* tetragonal CaMgC in No. 129: r2SCAN+rVV10 volume 16 Å3/atom
* TlSbO3 in R-3: r²SCAN volume 18 Å3/atom [measured: TlSbO3 (P6322): volume = 17.40 Å³/atom (diffraction)]